Compound; Space group; Method; Formation energy [eV per atom]; lab value
LiMnO2; C2/c, No. 15; DFT (r2SCAN); -2.16; LiMnO2 (Pmmn): formation enthalpy = -839.4 kJ/mol (powder, 300 K)
Ba2SrHf2O7; I4/mmm; r2SCANh; -3.52; -